crystal, symmetry, system, functional, remark, result, measured
C15 CaPt2, Fd-3m, -, r2SCAN, -, SC gap 0.12 meV; λL 49 nm; coherence length 550 nm; γ (with electron-phonon mass enhancement) 7.7 mJ/(K² mol of formula units); spin-summed Fermi-level DOS 0.72 per eV per atom; Drude plasma energy 4.9 eV, -
BN, "F-43m, No. 216", vacancy-O pair (VB–ON), PBE0, v_B(-3) may not be converged, pairing energy (isolated defects minus complex) for (O_N–V_B)′′ formed from O_N^• + V_B′′′ 4.15 eV, -
SiC(10-12), "P63mc, No. 186", "C (out of Si2C) termination above Si, C (out of SiC), Si, C (out of SiC2), C (out of SiC), a half layer of Si, Si, SiC, Si, 2 C, C (out of SiC), Si2C, Si, Si, C, 2 C, SiC, 2 Si, Si and C, from the bulk band edges", r2SCAN, -, surface ionization potential 6.2 eV, "SiC (cubic, F-43m): surface ionisation energy = 7 eV (photoemission threshold)"
Fm-3m TbAs(100) on P-43m Cu3NbSe4(100), -, -, r²SCAN+rVV10 with HSE06 band edges, this method failed a lab check: a barrier's change between two metals on one substrate; 4f levels left out, barrier height ΦBn 0.58 eV; barrier height ΦBp 1.56 eV, -
EuGaAl3, "I4mm, No. 107", -, r2SCAN, -, absolute value of the nuclear quadrupole coupling constant of gallium 1.89 MHz; highest-frequency Ga NQR line 0.943 MHz, -
BaNiUSe3, "Cmcm, No. 63", -, r²SCAN+rVV10, -, theoretical energy gap 0.2 eV, -
WNi12Ga3, "P4/mmm, No. 123", -, r2SCAN, -, n(Ga 4p) per atom summed over filled states 2.5; centroid of the occupied Ga 4p PDOS (EF = 0) -4.37 eV, -
C3H9Cl4SSb, "C2/c, No. 15", -, r²SCAN+SOC, -, spin splitting of the valence band 0.00 meV; valence-band spin-splitting coefficient α 0.00 eV Å; conduction-electron spin splitting 0.00 meV; conduction-band spin-splitting constant α 0.00 eV Å, -
C4Cl3CoO4Si, R3, -, HSE06+BSE, -, energy of the lowest optically active exciton 3.098 eV; refractive index at 589 nm including excitonic effects 1.794, -
ZrRhSb, "F-43m, No. 216", -, r²SCAN+rVV10, -, density 8.48 g/cm³; energy relative to competing phases -296 meV atom⁻¹; cohesive energy of the solid 6.00 eV/atom, -
Sn3Se2S2, C2/m, at 300 K, r²SCAN+rVV10, -, force from third-order IFCs as % of that from second-order IFCs at classical thermal displacements 20; percentage of the inverse lifetime of heat-carrying phonons due to four-phonon collisions 14; coherence contribution to lattice thermal conductivity in percent 9, -
TiSnO3, P21/m, holes, r²SCAN+SOC, -, Seebeck coefficient at 900 K and a carrier concentration of 1e+18 cm⁻³ 714 μV/K; Seebeck coefficient at 900 K and a carrier concentration of 1e+19 cm⁻³ 516 μV/K; Seebeck coefficient at 900 K and a carrier concentration of 1e+20 cm⁻³ 319 μV/K; Seebeck coefficient at 900 K and a carrier concentration of 1e+21 cm⁻³ 140 μV/K, -
PbBiGaHf2Ti3O16(010), "P-1, No. 2", -, r²SCAN+rVV10, -, surface ionisation energy I at the semilocal level 8.19 eV; surface semilocal EA 6.07 eV, -
ThTa6Cl18, "R-3, No. 148", -, r²SCAN+rVV10, -, nearest-neighbour bond length d(Ta–Cl) 2.45 angstrom; nearest-neighbour bond length d(Th–Cl) 2.69 angstrom, -
Sr2Zn2As3, "C2/m, No. 12", holes, HSE06+SOC, -, largest ratio of power factor to scattering time at room temperature 8.0 ×10¹⁰ W/(m K² s); largest ratio of power factor to scattering time at 600 K 15 ×10¹⁰ W/(m K² s); largest ratio of power factor to scattering time at 900 K 20 ×10¹⁰ W/(m K² s), -
TiNb2C2, "Immm, No. 71", -, PBEsol, -, θD from elastic constants 603.2 K, -
SnWMoTe6, Cm, -, LDA, -, theoretical energy gap 0.0 eV, -
LaFe3IrSb12, "R-3, No. 148", "temperature: 300, mass of: La, mass: 232.0", "Boltzmann equation in r²SCAN, with La's mass set to 232", -, "r2SCAN Boltzmann-transport lattice thermal conductivity κ_lat at room temperature, averaged over x, y and z, with the mass of one element artificially changed 2.77 W/mK; r2SCAN Boltzmann-transport lattice thermal conductivity κl along the best-conducting direction at room temperature after mass substitution on one element 2.81 W/mK; r2SCAN BTE phonon thermal conductivity κph in the direction of poorest heat conduction at room temperature, with one element assigned a different mass 2.74 W/mK; κL,max/κL,min at room temperature (r²SCAN, BTE, mass of one element modified) 1.03; direction-averaged κL at room temperature without isotope scattering (r2SCAN phonon BTE, modified atomic mass for one element) 2.78 W/mK; mean phonon Γ/ω at room temperature (r2SCAN BTE, atomic mass of one species altered) 0.86 %", -
DyNiSb, F-43m, -, HSEsol, -, average volume per atom 20 Å³ per atom, volume = 20.92 Å³/atom (diffraction)
Ta4Nb5Pd2, "P-1, No. 2", -, r2SCAN, -, stiffness coefficient c45 1.6 GPa; stiffness coefficient c46 -3.0 GPa; stiffness coefficient c56 -3.3 GPa, -
Ag3CuBr8, "R-3m, No. 166", under an applied pressure of 2 GPa, MACE-MPA-0 (machine-learned potential), -, average volume per atom 25 Å³ per atom, -
Y2Cl3, C2/m, -, r²SCAN+rVV10, -, stiffness coefficient c46 6.7 GPa, -
H6InGaN2F6, Cm, -, mBJ, -, me* 0.70 m_0, -
Ba2NF, R-3m, -, r²SCAN+SOC, "The undoped crystal's own electrons and holes change the coefficient by 10 μV/K or more up to 10¹⁹ per cm³ at 900 K, and the second set's often at heavier doping and lower temperature too. Those values, of which some even have their sign reversed, hang on the gap, and on giving electrons and holes the same relaxation time. r2SCAN usually makes a gap too narrow. HSE06 gives these bands a gap of 1.89 eV", "ratio of a-axis electrical conductivity to relaxation time at 900 K without doping 0.025 ×10¹⁸ per Ω m s; conductivity-to-relaxation-time ratio (undoped, c direction, 900 K) 0.023 ×10¹⁸ per Ω m s", -
ZnGa2Te2Se2, P1, -, r²SCAN+rVV10 and r²SCAN, signs depend on the cell's orientation, piezo coefficient d31 0.4 pC/N; piezo coefficient d32 -0.4 pC/N; piezo coefficient d33 0.1 pC/N; piezo coefficient d34 0.7 pC/N; piezo coefficient d35 0.9 pC/N; piezo coefficient d36 -2.2 pC/N, -
Sc3CoRu2Ga3, "P-62m, No. 189", -, r2SCAN, -, absolute value of the nuclear quadrupole coupling constant of cobalt 101 MHz; highest-frequency Co NQR line 21.6 MHz; Vzz at the Ru nucleus 4.06 ×10²¹ V/m²; η of the EFG at Ru 0.00; absolute value of the nuclear quadrupole coupling constant of ruthenium 45.1 MHz; highest-frequency Ru NQR line 13.5 MHz, -
Sr3CeNp2N6, C2/m, -, r2SCAN, -, formation energy -1.4 eV/atom, -
ZnHfN2, "R-3m, No. 166", -, SevenNet-l3i5 (machine-learned potential), -, single-crystal elastic constant C11 395.6 GPa; single-crystal elastic constant C12 193.4 GPa; single-crystal elastic constant C13 134.6 GPa; single-crystal elastic constant C33 280.2 GPa; single-crystal elastic constant C44 6.61 GPa, -
Ba3MnSn2O9, "P-3m1, No. 164", "Nb-for-Sn substitution (NbSn), site fraction 1/4", HSE06, -, total magnetic moment per cell 7 μB; max. atomic spin moment ms 3.303 μB, -
TiV4Ru5, "P4/mmm, No. 123", -, r2SCAN, -, on-site magnetic moment m_Ti 0.08 μB, -
ScMgZrPd, "P4mm, No. 99", -, r2SCAN, -, nearest-neighbour bond length d(Mg–Pd) 2.77 angstrom; nearest-neighbour bond length d(Sc–Pd) 2.81 angstrom; nearest-neighbour bond length d(Sc–Zr) 3.14 angstrom, -
BaPtPuS3, "Cmcm, No. 63", -, r²SCAN shifted to the HSE06 gap, -, theoretical onset–gap separation (E_onset − E_gap) 0.23 eV; absorption threshold for vertical transitions at α = 10 μm⁻¹ 1.19 eV; coefficient of direct absorption for 589 nm light 20 per μm; limiting efficiency of a 0.5-micrometre-thick solar cell based on the direct absorption spectrum 12.9 %, -